Simulation summary

Calculations on RuCo2Ni2Al5 (P4mm) with PBEsol+DMFT yield a γel of 14.73 mJ/(mol K²). Calculations on Pt4Mo (I4/m, no. 87) (-1.2% biaxial strain parallel to (001)) with PBEsol+DMFT yield a γel of 10.375 mJ/(mol K²). Calculations on Ag3NiLa4 (Pmm2, no. 25) with r²SCAN yield an E above hull of 29 meV/atom, an atomization energy per atom of 3.86 eV/atom, a density of states at the Fermi level of 0.89 per eV per atom, a band value of the electronic specific heat coefficient of 16.80 mJ/(mol K²) and a density of 7.12 g/cm3. Calculations on RhPd6Ag (C2/m) with r²SCAN yield an E above hull of 44 meV/atom, an atomization energy per atom of 4.09 eV/atom, a density of states at the Fermi level of 0.98 per eV per atom, a band value of the electronic specific heat coefficient of 18.48 mJ/(mol K²) and a density of 11.65 g/cm3. With GGA-PBEsol, we obtain for Sc2Ba2O5 (P4/mmm, no. 123) a softest optical mode frequency at q = 0 (negative if unstable) of 69.04 cm-1, an orientation-averaged linear thermal expansion coefficient αL(300 K) of 12.90 10⁻⁶/K, a macroscopic Grüneisen parameter at 300 K of 1.960, an isobaric heat capacity at 300 K of 192.69 J/(mol K) and an absolute entropy at 298.15 K of 230.04 J/(mol K). Calculations on AlRu3Y2 (R-3m, no. 166) with r²SCAN yield an E above hull of 0.0 meV/atom, an atomization energy per atom of 5.59 eV/atom, a density of states at the Fermi level of 0.60 per eV per atom, a band value of the electronic specific heat coefficient of 8.46 mJ/(mol K²) and a density of 7.81 g/cm3. With r²SCAN, we obtain for SnIn5Mg6 (Immm, no. 71) an E above hull of 31 meV/atom, an atomization energy per atom of 2.26 eV/atom, a density of states at the Fermi level of 0.37 per eV per atom, a band value of the electronic specific heat coefficient of 10.3 mJ/(mol K²), a density of 5.09 g/cm3 and a ΔEf with SOC of -0.131 eV/atom. Calculations on ZnSrSb (C2/m, no. 12) with r2SCAN+rVV10 yield a vib. entropy (50 K) of 18.9 J/(mol K), a vib. entropy (100 K) of 52.5 J/(mol K), a vib. entropy (200 K) of 98.4 J/(mol K), a vib. entropy (298 K) of 126.9 J/(mol K), a vib. entropy (600 K) of 178.5 J/(mol K) and a vib. entropy (1000 K) of 216.6 J/(mol K). Calculations on SnLa3O (Cmmm, no. 65) with r2SCAN+rVV10 yield an E above hull of 58 meV/atom, an atomization energy per atom of 5.47 eV/atom, a density of states at the Fermi level of 0.71 per eV per atom, a band value of the electronic specific heat coefficient of 8.40 mJ/(mol K²), a density of 7.04 g/cm3 and a ΔEf with SOC of -1.666 eV/atom. With r²SCAN, we obtain for Nb4GeC3 (P63/mmc, no. 194) an E above hull of 17 meV/atom, an atomization energy per atom of 7.17 eV/atom, a density of states at the Fermi level of 0.40 per eV per atom, a band value of the electronic specific heat coefficient of 7.60 mJ/(mol K²) and a density of 7.78 g/cm3. With r2SCAN+rVV10, harmonic, at constant volume, we obtain for Pb8Tb18I18Cl (P-3m1) (element: Cl) a Cv (r2SCAN, harmonic, T = 298 K) of 1102 J/(mol K). With r2SCAN+rVV10, we obtain for BiSn4Sb2 (R-3m, no. 166) an E above hull of 36 meV/atom, an atomization energy per atom of 3.12 eV/atom, a density of states at the Fermi level of 0.33 per eV per atom, a band value of the electronic specific heat coefficient of 5.46 mJ/(mol K²), a density of 7.43 g/cm3 and a ΔEf with SOC of 0.032 eV/atom. Calculations on Mn4Ti5Hf (P4/mmm, no. 123) with r²SCAN yield an E above hull of 44 meV/atom, an atomization energy per atom of 4.33 eV/atom, a density of states at the Fermi level of 1.04 per eV per atom, a band value of the electronic specific heat coefficient of 24.4 mJ/(mol K²), a density of 7.09 g/cm3 and a ΔEf with SOC of -0.065 eV/atom. Calculations on Rh9Sc2Y (R-3m, no. 166) with r²SCAN yield an E above hull of 67 meV/atom, an atomization energy per atom of 5.66 eV/atom, a density of states at the Fermi level of 0.91 per eV per atom, a band value of the electronic specific heat coefficient of 25.6 mJ/(mol K²) and a density of 9.34 g/cm3. Calculations on Ba2OBr2 (Ibam, no. 72) with r2SCAN+rVV10 yield a vib. entropy (50 K) of 42.0 J/(mol K), a vib. entropy (100 K) of 96.5 J/(mol K), a vib. entropy (200 K) of 168.0 J/(mol K), a vib. entropy (298 K) of 214.0 J/(mol K), a vib. entropy (600 K) of 299.0 J/(mol K) and a vib. entropy (1000 K) of 362.0 J/(mol K). With r²SCAN, we obtain for Mg2Pd8Ga (C2/m) an E above hull of 39 meV/atom, an atomization energy per atom of 4.04 eV/atom, a density of states at the Fermi level of 0.30 per eV per atom, a band value of the electronic specific heat coefficient of 7.9 mJ/(mol K²) and a density of 9.70 g/cm3. Calculations on AlMn3Ta2 (Cmmm, no. 65) (-1.2% biaxial strain parallel to (001)) with PBEsol+DMFT yield a γel of 33.858 mJ/(mol K²). Calculations on Sn2InPt2PdY3 (Amm2, no. 38) with r²SCAN yield an E above hull of 0.0 meV/atom, an atomization energy per atom of 5.19 eV/atom, a density of states at the Fermi level of 0.36 per eV per atom, a band value of the electronic specific heat coefficient of 7.65 mJ/(mol K²), a density of 9.53 g/cm3 and a ΔEf with SOC of -1.099 eV/atom. Calculations on BaMgAu2Ga2 (P-3m1) with r²SCAN yield an E above hull of 0.0 meV/atom, an atomization energy per atom of 3.35 eV/atom, a density of states at the Fermi level of 0.37 per eV per atom, a band value of the electronic specific heat coefficient of 5.28 mJ/(mol K²), a density of 8.40 g/cm3 and a ΔEf with SOC of -0.654 eV/atom. With PBEsol+DMFT, we obtain for MoNbO5 (Pmma, no. 51) a γel of 6.356 mJ/(mol K²). With r²SCAN, we obtain for MnRu5Ir6 (Cmmm) an E above hull of 39 meV/atom, an atomization energy per atom of 6.54 eV/atom, a density of states at the Fermi level of 0.88 per eV per atom, a band value of the electronic specific heat coefficient of 24.8 mJ/(mol K²), a density of 17.1 g/cm3 and a ΔEf with SOC of -0.088 eV/atom. With PBEsol+DMFT, we obtain for Mo2SiGe (Cmmm, no. 65) a γel of 9.236 mJ/(mol K²). Calculations on RhSbO4 (I41md, no. 109) with r²SCAN yield a constant-volume heat capacity at 50 K of 10.8 J/(mol K), a constant-volume heat capacity at 100 K of 39.0 J/(mol K), a constant-volume heat capacity at 200 K of 81.6 J/(mol K), a constant-volume heat capacity at 298 K of 106.8 J/(mol K), a constant-volume heat capacity at 600 K of 135.6 J/(mol K) and a constant-volume heat capacity at 1000 K of 144.6 J/(mol K). Calculations on AgAu (R-3m, no. 166) with PET-OMAD-S (machine-learned potential) yield a softest optical mode frequency at q = 0 (negative if unstable) of 74.52 cm-1, an orientation-averaged linear thermal expansion coefficient αL(300 K) of 15.45 10⁻⁶/K, a basal-plane linear expansion coefficient α⊥ at 300 K of 15.34 10⁻⁶/K, an αc at 300 K of 15.67 10⁻⁶/K, a macroscopic Grüneisen parameter at 300 K of 2.645 and an isobaric heat capacity at 300 K of 50.54 J/(mol K). As measured, Au0.5Ag0.5 (alloy, Fm-3m) has a linear thermal expansion coefficient of 16.4 10⁻⁶/K (273 to 373 K, weighing in water at several temperatures). With PBEsol+DMFT, we obtain for V6CN2 (P-31m, no. 162) a γel of 14.697 mJ/(mol K²). With r²SCAN, we obtain for ZnMgCaF6 (P-31c, no. 163) a vib. entropy (50 K) of 12.6 J/(mol K), a vib. entropy (100 K) of 50.4 J/(mol K), a vib. entropy (200 K) of 136.8 J/(mol K), a vib. entropy (298 K) of 207.0 J/(mol K), a vib. entropy (600 K) of 350.1 J/(mol K) and a vib. entropy (1000 K) of 461.7 J/(mol K). With r²SCAN, we obtain for GaCu4Pd (P-3m1, no. 164) an E above hull of 83 meV/atom, an atomization energy per atom of 3.89 eV/atom, a density of states at the Fermi level of 0.32 per eV per atom, a band value of the electronic specific heat coefficient of 4.50 mJ/(mol K²) and a density of 9.49 g/cm3. Calculations on Sc4PdTe (Pnma) with r²SCAN yield an E above hull of 18 meV/atom, an atomization energy per atom of 4.52 eV/atom, a density of states at the Fermi level of 0.76 per eV per atom, a band value of the electronic specific heat coefficient of 10.80 mJ/(mol K²), a density of 5.23 g/cm3 and a ΔEf with SOC of -0.771 eV/atom. Calculations on Ni6ZnCd (P-6m2) with PBEsol+DMFT yield a γel of 89.52 mJ/(mol K²). With r²SCAN, we obtain for Rh4SrP3 (P4/mmm, no. 123) an E above hull of 21 meV/atom, an atomization energy per atom of 5.20 eV/atom, a density of states at the Fermi level of 0.31 per eV per atom, a band value of the electronic specific heat coefficient of 5.92 mJ/(mol K²) and a density of 7.39 g/cm3. Calculations on SnAgLa3S7 (P63, no. 173) with r²SCAN yield a vib. entropy (50 K) of 49 J/(mol K), a vib. entropy (100 K) of 143 J/(mol K), a vib. entropy (200 K) of 298 J/(mol K), a vib. entropy (298 K) of 404 J/(mol K), a vib. entropy (600 K) of 606 J/(mol K) and a vib. entropy (1000 K) of 757 J/(mol K). With r2SCAN+rVV10, we obtain for amorphous Si66Al26Ba8 oxynitride with 34% N (remark: a learned potential made the glass) a phonon entropy at 300 K of 1.65 k_B per atom and an E_ZPE of 99.8 meV/atom.